Crystal; Symmetry; System; lab value; Method; Calculated electronic band gap [eV]
dialuminum tritelluride (Al2Te3); Cm; -; Al2Te3 (phase not stated): band gap = 2.5 eV; DFT (PBEsol); 0.85
Ca5Ga2P4; Cmce; -; -; DFT (r2SCAN); 0.00
Cs3MnBr5; I4/mcm; -; -; DFT (r2SCAN); 3.93
NbIr5Al4; P4/mmm; -; -; DFT (PBEsol); 0.00
CaYCuTe3; P21/m; -; -; hybrid DFT (HSE06); 1.07
platinum (Pt); R-3m; +2% biaxial strain in the (0001) plane; unstrained Pt (Fm-3m): band gap = 0 eV (a metal, no gap); TM; 0.00
UO; Fm-3m; on the r2SCAN+U structure; -; hybrid DFT (HSE06); 0.00
La2ONCl; C2/m; -; -; hybrid DFT (HSE06); 3.21
MnCu3Au3; P63/m; -; -; DFT (r2SCAN); 0.00
Li2TaNbSe6; R3; -; -; DFT-LDA; 0.74
RnF3; P21/c; on the lattice of XeF3; -; r2SCAN-L; 3.21
hafnium pentatelluride (HfTe5); Cm; ultrathin sheet, 2 layers; bulk HfTe5 (Cmcm): band gap = 0.01 eV (single crystal, 4.2 K, magneto-infrared Landau level spectroscopy); N12-SX; 0.71